TlLuF6 (R-3) was studied in r2SCAN, where its volume equals 17.1 Å³ per atom.
Sn2P2S6 (C2/c) was studied in r2SCAN+rVV10, where its density equals 3.28 g/cm³ and its cohesive energy equals 3.66 eV/atom. Experimentally, Sn2P2S6 (monoclinic, first modification) has a density of 3.54 g/cm³.
Within PBEsol, SrPd2In2 (I4/mmm) (wavelength: 633, thickness: 10) is found to have a chroma C* of 27, a share of sunlight that a flat surface absorbs of 32 %, a share of daylight that a film 10 nm thick passes of 53 % and a width of the hyperbolic range of photon energy of 0.00 eV.
Within PET-MAD, on a structure that it relaxed and DFT didn't, the (001) face of TcMn3Sb2 (P-4m2) is found to have an adsorption energy of C by a learned potential, which relaxed the structure of 3.12 eV, an adsorption energy of CO by a learned potential, which relaxed the structure of -2.17 eV and an adsorption energy of C less that of CO by a learned potential, which relaxed the structure of 5.28 eV.
KBa2AlTe4 (I-42m) was studied in r2SCAN, where its magnetic moment equals 0.00 μB per atom.
ScTiN2 (I41/amd) was studied in PBEsol with the coupling to phonons, where its Sommerfeld coefficient γ equals 4.61 mJ/(mol K²).
Within HSE06, HfNBr (Pmmn) is found to have a theoretical least direct gap of 3.23 eV.
Na3TcO4 (Pmn2_1) was studied in r2SCAN, where its largest atomic moment equals 0.93 μB, its magnetisation equals 0.00 T and its lead of parallel spins over the best other order equals -1.4 meV per magnetic atom.
Within r2SCAN+rVV10, Li2Al2SeSCl4 (C2) is found to have a magnetic moment of 0.00 μB per atom.
BAsO3 (Fdd2) was studied in r2SCAN, where its formation energy equals -1.84 eV per atom.
Fe2SiO4 (R3m) was studied in r2SCAN, where its largest atomic moment equals 3.54 μB, its magnetisation equals 1.36 T and its lead of parallel spins over the best other order equals 6 meV per magnetic atom. Experimentally, Fe2SiO4 (olivine, Pnma) has an ordered moment of 3.9 μB (for Fe, Fe II site, neutron diffraction).
Within r2SCAN+rVV10, NaMo3Te3 (P6_3/m) is found to have a magnetic moment of 0.00 μB per atom.
Co2V2O7 (P21/c) was studied in derived from harmonic phonons (r2SCAN+U, with PBEsol+U's Born charges), where its harmonic heat capacity per volume at 298 K by r2SCAN+U equals 2.61 MJ/(m³·K).
Within r2SCAN, La2FeAlO6 (R-3) is found to have a theoretical band gap of 1.69 eV.
CoThN (Cmcm) was studied in r2SCAN (remark: the magnetic order is undecided), where its largest atomic moment equals 1.76 μB, its magnetisation equals 0.35 T, its size of the spin polarisation at Fermi level equals 18 % and its lead of parallel spins over the best other order equals 0.8 meV per magnetic atom.
Within mBJ, NaPS3 (C2/m) is found to have a theoretical smallest direct gap of 3.062 eV.
Within r2SCAN, YbCu4Cd (F-43m) is found to have a density of 9.89 g/cm³, an energy above competing phases of -29 meV/atom, a cohesive energy of 3.32 eV/atom and a states at Fermi level of 0.72 per eV per atom.
Within r2SCAN, TaVB2 (Amm2) is found to have a shear modulus of 230 GPa and a Young's modulus of 547 GPa.
Within a learned potential, quasi-harmonic to first order, on a structure that the potential relaxed and DFT didn't, NaAgTe (P4/nmm) is found to have a mean linear thermal expansion at 300 K by a learned potential of 29.7 10⁻⁶/K, a mean Grüneisen parameter at 300 K by a learned potential of 1.81, a thermal pressure coefficient at 300 K by a learned potential of 2.93 MPa/K, a thermal expansion along a at 300 K by a learned potential of 38.0 10⁻⁶/K, a thermal expansion along b at 300 K by a learned potential of 38.0 10⁻⁶/K and a thermal expansion along c at 300 K by a learned potential of 13.0 10⁻⁶/K.
HfO2: monoclinic HfO2 with 1 F and 2 H added, in charge state +1, structure bf7211 was studied in PBEsol, where its energy from the start equals -0.25 eV.
Cs5V2Sb2As2 (C2/m) was studied in r2SCAN+rVV10 (remark: the magnetic order is undecided), where its magnetic moment equals 0.27 μB per atom.
rock-salt RbBr was studied in PBE+D3, where its volume equals 43.0 Å³ per atom. In the lab, it shows a volume of 40.65 Å³/atom (diffraction).
ordered Ga0.5Al0.5N (R-3m) was studied in PBEsol, where its bulk modulus equals 249 GPa.
La2LuTl (P4/mmm) was studied in r2SCAN, where its formation energy equals -0.25 eV per atom.